First-principles data

Compound  Symmetry  System  Functional  Remark  Result  observed
WTaCN  R3m  +1.5% uniaxial strain along [0001]  DFT-PBE  -  calculated band gap Eg 0.00 eV  -
YLu₂O₃F₃  P-3m1  -  DD-r²SCANH with spin-orbit coupling  -  calculated band gap Eg 8.30 eV  -
ScMgYSe₄  Imma  -  DFT-r2SCAN  -  volume 26.5 Å^3/atom  -
Al₄IrRh₃  Im-3m  -  DFT-r2SCAN  -  net magnetic moment μ 0.00 Bohr magnetons per atom  -
SnOF₂  C2/c  -  r²SCAN+rVV10 with independent particles and HSE06's gap  -  IPA optical dielectric constant 2.77; νd 40.1; difference in optical absorption threshold between polarizations 1.03 eV; absorption coefficient at 589 nm 0.00 per μm  -
NbBr3Cl  Cc  no spin  r²SCAN+D4  -  calculated band gap Eg 0.65 eV  -
Mn₃BaO₄  Pmn2₁  transition: Curie  r²SCAN+U fit to orders  -  θCW (fit to energies of magnetic configurations) -613 K  -
BAs doped to 10^18.87 cm⁻³ with beryllium and grown at 900 °C with the anion chemical potential a fraction 0.33 of the way from the anion-poor to the anion-rich limit  -  -  VASP (PBEsol with hybrid band edges)  in holes, at the solubility limit  log10 of the doping limit per cubic centimeter 19.22  -
Li₄AsCl  R-3m  -  HSE06@PBE  -  calculated band gap Eg 1.06 eV  -
chalcopyrite NaPN₂  -  +1.5% biaxial strain in the (001) plane  DFT-PBEsol  -  cell length a 5.049 Å; c-axis length 6.895 Å; density 3.098 g/cm³; average nearest-neighbor distance 1.848 Å; shortest P–X distance (X in the first shell) 1.652 Å; longest P–neighbour distance in the first coordination sphere 1.652 Å  unstrained NaPN2 (I-42d): a = 4.972, c = 6.976 Å (diffraction)
InZrRu₂  Fm-3m  -  DFT-PBEsol  -  density 10.31 g/cm³; DOS at EF 1.06 per eV per atom  -
LaLiPo₂  R-3m  -  r²SCAN+rVV10  -  volume 33.5 Å^3/atom  -
Hf₅N₄Se₄  P2/m  temperature: 300  Boltzmann equation in PET-MAD, on a structure that the potential relaxed and DFT didn't  -  average phonon thermal conductivity at room temperature from Boltzmann transport with an ML potential 5.25 W m⁻¹ K⁻¹; largest principal value of the lattice thermal conductivity tensor at room temperature (machine learning interatomic potential, phonon BTE) 7.75 W m⁻¹ K⁻¹; smallest eigenvalue of κ_lat (ML potential, phonon BTE, T = 300 K) 2.37 W m⁻¹ K⁻¹; lattice thermal conductivity anisotropy ratio κ_max/κ_min at room temperature (BTE, machine-learned potential) 3.27; directionally averaged lattice thermal conductivity κL of the isotopically pure crystal at room temperature from the phonon BTE with an ML potential 5.34 W m⁻¹ K⁻¹; average phonon linewidth-to-frequency ratio at room temperature from the Boltzmann transport equation with a machine-learned interatomic potential 1.2 %  -
LiIO₄  P2/c  -  DFT-r2SCAN  -  density 4.92 g/cm³; energy relative to the most stable decomposition products 99 meV/atom; cohesive energy per atom 3.11 eV atom⁻¹  -
chalcopyrite SnZnP₂  -  -  DFT-PBE  -  incompressibility 66 GPa  bulk modulus 69.4 GPa (chalcopyrite, 298 K)
BiLa₄O₄Br  Imma  -  DFT-HSE06  -  calculated direct band gap 2.10 eV  -